First-principles data

formula, space group, case, theory, result, measured
ordered Mg0.25Zn0.75S, P-43m, -, GGA-PBEsol, "lattice thermal conductivity at 300 K, averaged over x, y and z 20.50 W m⁻¹ K⁻¹; isotopically pure lattice thermal conductivity κ_pure at 300 K, averaged over x, y and z 21.61 W m⁻¹ K⁻¹", -
KV2F7, Imma, -, r²SCAN+U+rVV10, maximum spin polarization of the current over all directions 0.0 %, -
SnSSe, P3m1, "neutral Se vacancy (site 1 of 2), 24-atom cell", r²SCAN+rVV10, mean outward relaxation of the nearest neighbours around the defect 0.015 Å; largest host-atom relaxation distance 0.589 Å, -
PdF2-type zinc fluoride, -, temperature: 300, r²SCAN, "largest principal value of the r2SCAN BTE lattice thermal conductivity tensor at 300 K 4.71 W m⁻¹ K⁻¹; lowest directional κL at 300 K (r2SCAN, phonon BTE) 4.71 W m⁻¹ K⁻¹; ratio of κL in the most conductive direction to that in the least conductive at 300 K (Boltzmann transport, r²SCAN) 1.00; isotopically pure average lattice thermal conductivity at 300 K (r2SCAN, BTE) 4.74 W m⁻¹ K⁻¹; average frequency-normalised phonon broadening at 300 K at the r2SCAN level 4.1 %; wave-like tunneling fraction of the lattice thermal conductivity at 300 K from the Boltzmann transport equation with r2SCAN 13 %", -
Br2 F2 K1 V1, P4/mmm, -, r²SCAN+U+rVV10, formation energy -2.29 eV/atom, -
Al1 Br2 Li1 Se1, C2221, -, r²SCAN, formation energy -1.38 eV/atom, -
Be2 Br1 F3, P21, -, HSE, calculated bandgap energy 7.05 eV, -
Ba2 In1 La1 S2 Se3, Cmc21, -, GGA-PBE, net magnetic moment μ 0.00 μ_B/atom, -
hexagonal zinc sulfide, -, initially wurtzite, Stillinger-Weber (force field), cell volume per atom 19.7 Å3/atom, volume = 19.81 Å³/atom (diffraction)
Ac1 Rh1, Pm-3m, -, r²SCAN+rVV10, formation energy -0.53 eV/atom, -
lutetium oxide (Lu2O3), Pnma, -, r²SCAN+rVV10, mass density 11.21 g cm⁻³; energy above the convex hull of competing phases 85 meV/atom; cohesive energy 7.38 eV/atom, Lu2O3 (Ia-3): density = 9.4 g/cm³ (powder)
Rh1 Ru2, P-3m1, -, GGA-PBEsol, electronic density of states near the Fermi level (within about 0.2 eV) 1.018 states/eV per atom; mean Fermi velocity ⟨vF⟩ 5.468 10⁵ m/s; arithmetic mean of the Voigt and Reuss shear moduli 203.9 GPa; isotropic Young's modulus in the Voigt–Reuss–Hill (VRH) scheme 505.6 GPa; elastic stiffness c11 635.3 GPa; elastic stiffness c12 193.8 GPa, -